Computed values

r2SCAN+rVV10 gives monoclinic magnesium mercury selenide MgHgSe2 (Cm, #8) a mean Bader charge (Mg) of 1.66 e, a mean Bader charge (Hg) of 0.41 e and a mean Bader charge (Se) of -1.04 e.
r2SCAN gives TiVFeCo (F-43m) (+1.6% biaxial strain in the (001) plane, other dimensions held) (remark: doubtful) a mean distance to the nearest neighbour of 2.568 Å, a shortest distance from V to its first shell of neighbours of 2.568 Å and a longest distance from V to its first shell of neighbours of 2.568 Å.
r2SCAN+U predicts that orthorhombic CaMn2O2(PO4)2 (Fddd, #70) has a volume of 10.5 Å³/atom.
r2SCAN predicts that monoclinic intermetallic TaPd6Cu3 (P2_1/m, #11) has a field gradient Vzz (Ta) of 3.32 ×10²¹ V/m², a field gradient's asymmetry (Ta) of 0.47, a quadrupole coupling size (Ta) of 255 MHz and a highest NQR line (Ta) of 53.3 MHz.
r2SCAN gives tetragonal scandium potassium fluoride ScKF4 (P4/mmm, #123) (remark: doubtful) a mean electron effective mass of 3.47 m_e.
PBEsol predicts that MnFeGe (Pmmn) (+0.8% biaxial strain in the (001) plane) has a density of states within about 0.2 eV of the Fermi level of 0.598 states/eV per atom, a spin polarisation near the Fermi level of -43.67 %, a largest spin moment on one atom of 2.745 μB, a magnetocrystalline anisotropy (positive for an easy axis) of -0.065 meV/atom, a magnetocrystalline anisotropy per volume (positive for an easy axis) of -0.821 MJ/m³ and an orbital moment of the most magnetic element of 0.028 μB.
r2SCAN gives tetragonal intermetallic Sc3MgGa2 (P4/mmm, #123) a shear modulus of 38.7 GPa, a Young's modulus of 98.1 GPa, a Poisson ratio of 0.27, a density of 4.14 g/cm³, a hydrostatic bulk modulus of 70.1 GPa and a universal anisotropy index of 3.6.
r2SCAN gives Sc5Co2Ni (I4/mcm) a formation energy of -0.20 eV/atom.
vdW-DF-cx predicts that a neutral Pd-on-Bi antisite defect (site 3 of 3) in tetragonal intermetallic Sr2Pd3AgBi4 (P-4m2, #115) (30-atom cell) has a density of states within about 0.4 eV of the Fermi level of 0.504 states/eV per atom.
r2SCAN with HSE06 band edges predicts that Na replacing Ta in B-tantalum pentoxide (in the growth that favours it most) has a formation energy with Fermi level at valence band top (charge 0) of 6.71 eV, a formation energy with Fermi level at valence band top (charge -1) of 8.40 eV and a formation energy with Fermi level at valence band top (charge -4) of 13.57 eV.
r2SCAN predicts that the (210) surface of Ba6In2O (Fm-3m) (ending in half a plane of Ba2In2 over Ba) has an outer atoms move out from slab middle (In) of -2.21 Å and an outer atoms move out from slab middle (Ba) of -1.01 Å.
r2SCAN+rVV10 predicts that rhombohedral Na2PbCl6 (sodium hexachloroplumbate) (R-3, #148) has an energy above hull of 21 meV/atom, a cohesive energy of 2.94 eV/atom, a density of 3.31 g/cm³ and a formation energy with spin-orbit coupling of -1.443 eV/atom.
PBEsol gives tetragonal cesium rubidium thallium chloride Cs2RbTlCl4 (I4/mmm, #139) (-2% uniaxial strain along [001]) a volume of 36.8 Å³/atom.
TASK predicts that Pt replacing Au (site 2 of 2) in monoclinic CsAuF4 (cesium tetrafluoroaurate) (C2/m, #12) (1 in 4) has a net spin moment of the cell of 1 μB and a largest spin moment on one atom of 0.722 μB.
r2SCAN predicts that alpha-titanium aluminum carbide 312 (at 300 K) has a frequency below which heat is carried (50%) of 188 cm-1 and a frequency below which heat is carried (90%) of 270 cm-1.
r2SCAN with HSE06 band edges predicts that N replacing O in cubic Ge(SeO3)2 (Pa-3, #205) has a transition level below conduction band (+3/+2) of 4.31 eV, a transition level above valence band (0/-1) of 2.58 eV and a transition level below conduction band (0/-1) of 2.51 eV.
r2SCAN gives rhombohedral intermetallic YSc2Rh9 (R-3m, #166) a nearest neighbours (Rh–Rh) of 2.56 Å, a nearest neighbours (Sc–Rh) of 2.94 Å and a nearest neighbours (Y–Rh) of 2.97 Å.
WC gives a (110)-oriented tetragonal intermetallic Ta4Rh5In surface (P4/mmm, #123) (4.1 Å film) (remark: doubtful: it includes the strain energy of another functional's geometry) a surface energy of 2.50 J/m2.
r2SCAN predicts that orthorhombic intermetallic Y2Hf3TiIr4 (C222, #21) has a density of 12.07 g/cm³, a mean distance to the nearest neighbour of 2.724 Å, a lattice constant a of 6.210 Å, a lattice constant b of 10.90 Å, a lattice constant c of 6.221 Å and a mean distance from Ti to its 4 nearest neighbours of 2.595 Å.
r2SCAN+rVV10 shifted to the HSE06 gap predicts that CsCeSe2 (P63/mmc) has a refractive index at long wavelengths of 2.10, an electronic permittivity of 4.41, a refractive index at 589 nm of 2.18, a birefringence at long wavelengths of 0.071 and a birefringence at 589 nm of 0.088.
r2SCAN predicts that triclinic nickel platinum selenide Ni2PtSe4 (P-1, #2) has a field gradient Vzz (Ni) of -7.31 ×10²¹ V/m², a field gradient's asymmetry (Ni) of 0.29, a quadrupole coupling size (Ni) of 28.6 MHz and a highest NQR line (Ni) of 14.5 MHz.
r2SCAN predicts that tetragonal thallium nickel selenide TlNi2Se2 (I4/mmm, #139) has a calculated band gap with spin-orbit coupling of 0.00 eV. In experiments on TlNi2Se2 (I4/mmm), the band gap is 0 eV (a metal, no gap).
r2SCAN predicts that a (100)-oriented triclinic zirconium oxide Zr8O15 surface (P1, #1) (remark: may be polar) has a surface energy of 1.12 J/m2.
a learned potential predicts that amorphous Al0.55Si0.45Ox has a density of 2.545 g/cm³, a number density of 75.820 atoms/nm³ and a mean coordination of the cations of 4.186.